## ZnCd₂S₂Se (Imm2, #44)
MN12-SX results
calculated bandgap energy: 2.0 eV

## PaMnCd₂O₆ (P1̄, #2)
r²SCAN+U results
calculated bandgap energy: 1.7 eV

## Hf2Ti4In3 (C2/m)
r2SCAN results
calculated bandgap energy: 0.0 eV

## ordered In₀.₅Ga₀.₅Bi (I4̄2d, #122)
HSE06 results
calculated bandgap energy: 0.0 eV

## Pr2Nd2NBr2Cl3 (C2/m)
HSE06 results
remark: 4f levels left out
calculated bandgap energy: 0.0 eV

## HfPb₂O₆ (Pbcn, #60)
r2SCAN results
calculated bandgap energy: 1.3 eV

## Na2PdSe2 (Cmc21)
HSE06 results
calculated bandgap energy: 1.6 eV

## Rb2P2MnS6 (P21/c)
HSE06 results
calculated bandgap energy: 3.3 eV

## Mg(HF2)2 (Fddd)
HSE06 results
calculated bandgap energy: 9.9 eV

## VCuRb₂S₄ (Fddd, #70)
HSE06 results
calculated bandgap energy: 2.3 eV

## InNaO₂ (R3̄m, #166)
CAM-B3LYP results
calculated bandgap energy: 6.6 eV
expt.: band gap = 3.9 eV (rhombohedral delafossite, powder, diffuse reflectance spectroscopy)

## SnPb₄S₃Se₂ (Imm2, #44)
SCAN+rVV10 results
calculated bandgap energy: 0.4 eV

## La₄O (Pm3̄m, #221)
WC results
calculated bandgap energy: 0.0 eV

## AgGa5Sn (P4/mmm)
r2SCAN results
calculated bandgap energy: 0.0 eV

## Cu₃Mg (Pm3̄m, #221)
r2SCAN results
calculated bandgap energy: 0.0 eV

## GaHg₃Br (C2, #5)
r²SCAN+rVV10 results
calculated bandgap energy: 0.0 eV

## ScLiGe₂O₆ (P2₁/c, #14)
HSE06 results
calculated bandgap energy: 5.7 eV

## SrMnIrO6 (P312)
r²SCAN+U results
calculated bandgap energy: 0.6 eV

## ordered Si₀.₅Ge₀.₅ (P3m1, #156), 4.5 GPa
r2SCAN results
calculated bandgap energy: 0.6 eV
expt.: Si0.5Ge0.5 (alloy, amorphous): optical gap = 1.43 eV (film, hydrogenated a-Si,Ge:H, about 50 at.% Ge, magnetron sputtered, Tauc plot)

## K2CeAcO4 (P2/m)
HSE06 results
calculated bandgap energy: 2.8 eV

## SnCuPd₂ (Fm3̄m, #225)
AM05 results
calculated bandgap energy: 0.0 eV

## FeAgF₅ (C2/c, #15)
HSE06 results
calculated bandgap energy: 3.0 eV

## WPtNi2Al4 (R3m), +2.25% uniaxial strain along [11-20], other dimensions held
r²SCAN+rVV10 results
calculated bandgap energy: 0.0 eV

## β-Si₃N₄, +2.25% shear, axes [0001] and [112̄0]
GFN1-xTB (tight binding) results
calculated bandgap energy: 4.9 eV
expt.: unstrained Si3N4 (amorphous): band gap = 5.0 eV (298 K)